Simulation summary

tetragonal cerium dicarbide [I4/mmm, no. 139] | PBE | cell volume per atom 15.0 A^3/atom; vs expt.: volume 16.21 Å³/atom (diffraction)
CuZn₄AsTe₃ [P6₃mc, no. 186] | HSE06+D3 | cell volume per atom 24.1 A^3/atom
Sr2ThC6 [P21/c] | r²SCAN+rVV10 | cell volume per atom 17.8 A^3/atom
NaInS₂ [R3̄m, no. 166] | r2SCAN | cell volume per atom 21.0 A^3/atom; vs expt.: volume 20.76 Å³/atom (diffraction)
NbSiAs [P4/nmm, no. 129], +1% biaxial strain in the (001) plane | PBEsol | cell volume per atom 16.1 A^3/atom; vs expt.: unstrained NbSiAs (P4/nmm): volume 16.04 Å³/atom (diffraction)
CoCrO₃ [R32, no. 155] | PBE | cell volume per atom 9.2 A^3/atom
lithium carbodiimide [I4/mmm, no. 139] | PET-OMat-S (machine-learned potential) | cell volume per atom 11.9 A^3/atom; vs expt.: volume 11.78 Å³/atom (diffraction)
Sr₃CaHfO₆ [R3̄c, no. 167] | r2SCAN | cell volume per atom 15.2 A^3/atom
GaAlN2 [R-3m] | r2SCAN | cell volume per atom 8.8 A^3/atom
Ga₂BAs₂Sb [I4̄m2, no. 119] | optB88-vdW | cell volume per atom 22.6 A^3/atom
BaSrCd₄As₄ [C2/m, no. 12] | PBEsol | cell volume per atom 26.0 A^3/atom
O3-NaRhO2 [R-3m], -3% biaxial strain in the (0001) plane | PBEsol | cell volume per atom 10.4 A^3/atom; vs expt.: unstrained NaRhO2 (R-3m): volume 10.75 Å³/atom (diffraction)
Zr₃ON₃Br [Cmcm, no. 63] | r²SCAN+rVV10 | cell volume per atom 15.1 A^3/atom
TlSbO₂ [P2/c, no. 13] | r²SCAN+rVV10 | cell volume per atom 19.6 A^3/atom
ε-molybdic oxide | r²SCAN+D4 | cell volume per atom 12.6 A^3/atom; vs expt.: MoO3 (Pnma): volume 12.68 Å³/atom (293 K, diffraction)
zinc-blende aluminium arsenide [F4̄3m, no. 216] | r2SCAN | cell volume per atom 22.9 A^3/atom; vs expt.: volume 22.67 Å³/atom (diffraction)
KLi₃ [Fm3̄m, no. 225] | PBEsol | cell volume per atom 31.8 A^3/atom
ZrHfC₂ [P4/mmm, no. 123] | PET-OMat-S (machine-learned potential) | cell volume per atom 12.8 A^3/atom
zinc-blende gallium(III) antimonide [F4̄3m, no. 216] | PBE | cell volume per atom 29.9 A^3/atom
fcc platinum, -3% biaxial strain in the (001) plane | GFN1-xTB (tight binding) | cell volume per atom 17.2 A^3/atom; vs expt.: unstrained Pt (Fm-3m): volume 15.08 Å³/atom (diffraction)
Ag₂ICl [P3m1, no. 156] | r²SCAN+rVV10 | cell volume per atom 30.2 A^3/atom
NaNbTeS [P-3m1] | r2SCAN | cell volume per atom 21.4 A^3/atom
delafossite PtCoO₂, +3% biaxial strain in the (0001) plane | r2SCAN | cell volume per atom 10.7 A^3/atom
NdTcB₂O₈ [P1, no. 1] | r²SCAN+rVV10 | cell volume per atom 15.0 A^3/atom